Formula	Space group	Case	Method	Remark	Result	observed
Mo3Se8W	P-6m2, #187	-	r²SCAN+rVV10	-	calculated E_g (direct) 1.374 eV	-
Ba2Pt5Si	I4mm	-	hybrid DFT (HSE06)	-	calculated E_g 0.00 eV	-
CrCs2F5ORb	Fmm2, #42	-	hybrid DFT (HSE06)	-	calculated min. direct gap 2.65 eV	-
AgI8Np2	C2/m, #12	-	r²SCAN+rVV10	-	plasma energy 0.44 eV; v_F,rms 0.92 ×10⁵ m/s; product of resistivity and mean free path 261 ×10⁻¹⁶ Ω m²; smallest principal plasma frequency 0.14 eV; maximum plasma frequency 0.61 eV; ρλ product along the best axis 139 ×10⁻¹⁶ Ω m²	-
Pt6RhTi2	C2/m, #12	-	DFT (r2SCAN)	-	unscreened plasma energy of the conduction electrons 3.66 eV; minimum Drude plasma frequency over polarization directions 3.23 eV; solar absorptance at zero transmittance 35 %; light transmittance τ_v of a 10 nm layer 12 %; width of the photon-energy range with hyperbolic dispersion 0.00 eV; mean imaginary dielectric constant ε₂ due to interband transitions at wavelengths of 800 to 2500 nm 55	-
CdPb4S4Se	R3m, #160	under uniaxial strain of +0.75% in the [11-20] direction	DFT (PBEsol)	-	volume 25.0 Å³/atom	-
Au2Ga3Zr2	Cmcm, #63	-	DFT (r2SCAN)	-	d_NN(Ga–Ga) 2.52 Å; shortest Au–Ga distance 2.62 Å; shortest Zr–Ga distance 2.86 Å; shortest Zr–Au distance 2.91 Å	-
orthorhombic Ag3Sn	-	-2% biaxial strain parallel to (001)	SCAN+rVV10	-	volume 18.0 Å³/atom	unstrained Ag3Sn (Pmmn): volume = 18.49 Å³/atom (diffraction)
GeSc4SnTe8	C222, #21	-	DFT (r2SCAN)	-	electron effective mass 0.48 mₑ	-
CaNi3.8Zn1.2	P6/mmm, #191	random-alloy phase	DFT (r2SCAN)	-	mean absolute spin magnetic moment within Ni atomic spheres 0.31 μ_B	-
Ba2GePt	R3m, #160	-	r²SCAN+rVV10	-	Ge-site V_zz -3.87 ×10²¹ V/m²; η_Q(Ge) 0.00; magnitude of the Ge quadrupole coupling constant 18.4 MHz; Ge NQR frequency ν_NQR (highest line) 3.06 MHz	-
LiBNH5	Pbca	-	r²SCAN+rVV10	-	m_h* along a 1.3 mₑ; hole effective mass along the b axis 3.2 mₑ; hole effective mass along c 16 mₑ	-
B12MoNb3Zr2	P6/mmm, #191	spin-orbit: if heavy	linear response in r²SCAN	-	total EPC strength 0.83	-
Be2CdSe4Zn	R3m, #160	-	DFT (r2SCAN)	without LO-TO splitting	highest Γ-point phonon frequency 551 1/cm	-
DyO8RbSe2	P-3, #147	-	r²SCAN shifted to the HSE06 gap	4f levels left out	optical absorption edge at 1 μm⁻¹ (direct transitions only) 6.71 eV; calculated E_onset − E_g 0.55 eV; optical absorption edge at 10 μm⁻¹ (direct transitions only) 7.17 eV; direct contribution to the absorption coefficient at 589 nm 0.00 per μm; ideal solar cell efficiency for a 0.5 μm thick absorber with direct absorption only 0.0 %	-
GaMn2S4	Fd-3m, #227	-	DFT (r2SCAN)	-	Mn-site V_zz 1.32 ×10²¹ V/m²; η_Q(Mn) 0.00; magnitude of the Mn quadrupole coupling constant 10.5 MHz; Mn NQR frequency ν_NQR (highest line) 3.16 MHz; Ga-site V_zz 0.00 ×10²¹ V/m²; S-site V_zz 7.76 ×10²¹ V/m²	-
germanium (Ge)	-	substitutional carbon paired with substitutional carbon	hybrid DFT (HSE06)	-	trap level E_t − E_v (0/-1) 0.52 eV; trap depth E_c − E_t (0/-1) 0.23 eV; trap level E_t − E_v (-1/-2) 0.63 eV; trap depth E_c − E_t (-1/-2) 0.12 eV; trap level E_t − E_v (-2/-3) 0.68 eV; trap depth E_c − E_t (-2/-3) 0.07 eV	-
O10Sr4Zr3	Pbca, #61	-	DFT (r2SCAN)	-	dE_g/dP 20.0 meV/GPa; calculated band-gap deformation potential dE_g/d ln V -2.87 eV; calculated logarithmic volume derivative of the minimum direct bandgap -3.00 eV; K 144 GPa	-
AgBaP3Si2	P2_1/m, #11	at the lattice parameters of BaCuSi2P3	DFT (PBEsol)	-	frequency of the lowest Γ-point optical mode (negative values denote imaginary frequencies) 51.00 1/cm	-
GaMg14Sn	Amm2, #38	-	DFT (r2SCAN)	-	orbital-resolved DOS at E_F for Ga 4s (eV⁻¹ per Ga atom) 0.084; orbital-resolved DOS at E_F for Ga 4p (eV⁻¹ per Ga atom) 0.38; orbital-resolved DOS at E_F for Sn 5s (eV⁻¹ per Sn atom) 0.049; orbital-resolved DOS at E_F for Sn 5p (eV⁻¹ per Sn atom) 0.47	-
AgAuIn2O4	P-6m2, #187	indium-site vacancy, chemical potentials set by the host's decomposition products	r²SCAN with HSE06 band edges	further charges may be stable	formation energy (E_F = E_g/2) 1.60 eV	-
NaScP2O7	P21/c	-	DFT (r2SCAN)	without LO-TO splitting	highest Γ-point phonon frequency 1269 1/cm	-
AuHfSi	Cmcm, #63	-	DFT (r2SCAN)	-	η_Q(Hf) 0.76; magnitude of the Hf quadrupole coupling constant 434 MHz; Hf NQR frequency ν_NQR (highest line) 87.2 MHz; Si-site V_zz -1.96 ×10²¹ V/m²	-
La2Rh3Ge	R-3m	-	HSEsol	-	N(E) within ~0.2 eV of E_F 0.400 states/eV per atom	-